## Hf$_{2}$Ni$_{2}$Si$_{3}$ [#63]
HSE06 hybrid DFT results
theoretical bandgap: 0.00 eV

## Rb2PbNb2O7 [Imm2]
r2SCAN meta-GGA results
mean Bader effective charge Q$_{B}$ of Rb: 0.85 e
mean Bader effective charge Q$_{B}$ of Pb: 1.43 e
mean Bader effective charge Q$_{B}$ of Nb: 2.80 e
mean Bader effective charge Q$_{B}$ of O: -1.25 e

## MnRhPd$_{14}$ [#38]
r2SCAN meta-GGA results
closest Mn–Pd contact distance: 2.73 Å
closest Rh–Pd contact distance: 2.73 Å
minimum Pd–Pd interatomic distance: 2.74 Å

## VWAl [P3m1]
HSE06 hybrid DFT results
electronic density of states near the Fermi level (within about 0.2 eV): 0.190 states/eV per atom
average Fermi velocity: 6.674 10⁵ m/s

## rock salt BaSe [#225], K-for-Ba substitution (KBa), in the growth environment that most promotes this defect
r²SCAN+rVV10 with HSE06 band edges results
remark: further charges may be stable
formation energy E$_{f}$ of the defect with charge +1 for a Fermi level at the top of the valence band: 1.50 eV
formation energy E$_{f}$ of the defect with charge 0 for a Fermi level at the top of the valence band: 0.96 eV
formation energy E$_{f}$ of the defect with charge -1 for a Fermi level at the top of the valence band: 1.32 eV

## Sr2CdS3 [P-3m1]
r2SCAN meta-GGA results
D$_{calc}$: 4.27 g/cm³
ΔE vs. competing phases: 61 meV per atom
cohesive energy of the solid: 4.10 eV/atom

## W$_{5}$Se$_{2}$ [#139]
rVV10 results
remark: without LO-TO splitting
ω$_{max}$(Γ): 208 cm⁻¹

## BaCaMg [C2/m], Pb substituting for Mg, 1 in 12
DFT (PBEsol) results
remark: doubtful: the average over energy may be far from the value at the Fermi level itself, and can even change the other way
electronic density of states near the Fermi level (within about 0.4 eV): 1.196 states/eV per atom

## Co2CrTe6 [R3]
r2SCAN meta-GGA results
Co 3d contribution to N(E$_{F}$) in states per eV per Co atom: 0.95
Cr 3d contribution to N(E$_{F}$) in states per eV per Cr atom: 0.36
Te 5s contribution to N(E$_{F}$) in states per eV per Te atom: 0.023
Te 5p contribution to N(E$_{F}$) in states per eV per Te atom: 0.51

## Yb2Au3In5 [Cmc21]
r2SCAN meta-GGA results
5d-projected electron count per Yb site in the occupied bands: 1.9
DOS-weighted average of E − E$_{F}$ over occupied Yb 5d states: -3.51 eV
4f-projected electron count per Yb site in the occupied bands: 13.8
DOS-weighted average of E − E$_{F}$ over occupied Yb 4f states: -0.30 eV
5d-projected electron count per Au site in the occupied bands: 9.5
DOS-weighted average of E − E$_{F}$ over occupied Au 5d states: -5.17 eV

## monolayer TiS3 on Cu(111)
r²SCAN+rVV10 results
remark: the sheet didn't stay whole
work per unit area to rigidly separate the interface: 1.928 J/m^2
vertical separation d$_{z}$ at the interface: 2.152 Å
WF of the contact: 4.865 eV
vacuum level with the sheet relative to that without it: 0.206 eV

## NiAs-type VP [#194]
r2SCAN meta-GGA results
EFG V$_{zz}$ (V): -2.49 ×10²¹ V/m²
η$_{Q}$(V): 0.49
magnitude of the V quadrupole coupling constant: 3.13 MHz
highest-frequency V NQR line: 0.654 MHz
EFG V$_{zz}$ (P): -0.91 ×10²¹ V/m²
η$_{Q}$(P): 0.88

## MgAg4Zn2Ga2 [C2/m]
r2SCAN meta-GGA results
C11: 98.8 GPa
C12: 85.0 GPa
C13: 74.4 GPa
C22: 109 GPa
C23: 62.6 GPa
C33: 105 GPa

## CaIBr [P21/m]
r²SCAN+rVV10 results
theoretical minimum direct band gap with spin-orbit coupling: 3.92 eV

## LaAu3Si [I4mm]
r2SCAN meta-GGA results
volume: 21.0 Å³/atom

## cubic LaAlO$_{3}$ (110) grown on Li$_{2}$AgSb (110)
r²SCAN+rVV10 results
separation work: 1.30 J/m^2
shortest nearest-neighbor distance across the interface: 1.78 Å
interface dipole potential: -1.09 eV

## BaLa$_{9}$As$_{8}$SeS [#47]
r²SCAN+rVV10 results
D$_{calc}$: 5.89 g/cm³
ΔE vs. competing phases: 24 meV per atom
cohesive energy of the solid: 5.47 eV/atom
electronic density of states at the Fermi level N(E$_{F}$): 0.16 per eV per atom

## CaLa2Te4 [I-42d], at 300 K
r²SCAN+rVV10 results
κ$_{ph}$: 0.98 W/mK
isotope-pure lattice thermal conductivity (LTC): 0.99 W/mK
phonon thermal conductivity κ$_{ph}$ in grains of size 100 nm: 0.86 W/mK
lattice thermal diffusivity: 0.78 mm²/s
constant-volume heat capacity: 1.26 MJ/(m³ K)
heat-capacity-weighted phonon–phonon linewidth in per cent of frequency: 2.4

## RbZn$_{4}$As$_{2}$P [#123]
r2SCAN meta-GGA results
hole effective mass m$_{h}$* in the (001) plane: 0.35 m_e
m$_{h}$* (∥ c): 14 m_e

## MgZrAuPd [#216]
EAM (force field) results
lowest ω$_{opt}$(Γ) (< 0 if imaginary): 104.6 cm⁻¹

## La$_{2}$NiPt$_{6}$B [#166]
r2SCAN meta-GGA results
product of resistivity and electron mean free path along the least favourable axis: 27.0 ×10⁻¹⁶ Ω m²

## La2PdGa2 [C2/m]
r2SCAN meta-GGA results
interband ε$_{2}$ at 0.5 eV: 67
interband ε$_{2}$ at 0.75 eV: 48
interband ε$_{2}$ at 1 eV: 40
interband ε$_{2}$ at 1.25 eV: 28
interband ε$_{2}$ at 1.5 eV: 22
interband ε$_{2}$ at 2 eV: 13

## wurtzite GaP [#186], O-for-P substitution (OP)
HSE06 hybrid DFT results
(+/0) charge transition level above the VBM: 1.25 eV
(+/0) charge transition level below the CBM: 0.92 eV
(0/-) charge transition level above the VBM: 1.34 eV
(0/-) charge transition level below the CBM: 0.83 eV
expt.: GaP (F-43m): defect level above the valence band = 1.452 eV (for O, deep donor, 0/+ transition, O on P site), defect level below the conduction band = 0.897 eV (for O, donor)

## monoclinic ZnWO$_{4}$, uniaxial [001] strain of -1.2%
SevenNet-0 (machine-learned potential) results
volume: 11.5 Å³/atom
expt.: unstrained ZnWO4 (P2/c): volume = 11.03 Å³/atom (diffraction)

## TiSnBi [#70]
r2SCAN meta-GGA results
lightness in the CIE L*a*b* color space: 80
a* coordinate in CIELAB color space: 1
CIE b*: 1
colour coordinate C* (CIELAB): 1

## Zn$_{4}$S$_{3}$Se [#186], As-for-Se substitution (AsSe), sublattice concentration 1/6
r2SCAN meta-GGA results
substitution energy: 2.12 eV

## Sc$_{3}$Pt$_{4}$Al [#123]
r2SCAN meta-GGA results
volume-normalised absorption cross-section of a small spherical particle in water over 400–700 nm: 31 μm²/μm³
volume-normalised absorption cross-section of a small spherical particle in water over 700–1350 nm: 4.8 μm²/μm³

## Cs$_{3}$Cu$_{3}$P$_{2}$ [#166]
r²SCAN+rVV10 results
electron mass m* in the basal (ab) plane: 0.50 m_e
effective electron mass in the c direction: 0.56 m_e

## ZnGa$_{2}$SiAs$_{4}$ [#121], P-for-Si substitution (PSi), in the growth environment that most promotes this defect
r²SCAN with HSE06 band edges results
formation energy for E$_{F}$ in the middle of the band gap: 1.19 eV

## Y$_{2}$TiPd$_{9}$ [#123]
r2SCAN meta-GGA results
plasma frequency: 3.78 eV
root mean square (RMS) electron velocity on the Fermi surface: 5.35 ×10⁵ m/s
ρ·λ: 20.4 ×10⁻¹⁶ Ω m²
lowest Drude plasma frequency: 3.77 eV
maximum Drude plasma frequency: 3.79 eV
figure of merit ρλ along the optimal transport axis: 19.8 ×10⁻¹⁶ Ω m²

## AgScSnS$_{3}$ [#62]
r2SCAN meta-GGA results
closest Ag–S contact distance: 2.47 Å
closest Sc–S contact distance: 2.55 Å
closest Sn–S contact distance: 2.60 Å

## CaPd$_{3}$Ga$_{2}$ [#191]
r2SCAN meta-GGA results
shear modulus: 57.5 GPa
Young's modulus E: 148 GPa
Poisson's ratio ν: 0.29
D$_{calc}$: 7.76 g/cm³
B: 116 GPa
universal anisotropy index A^U: 0.07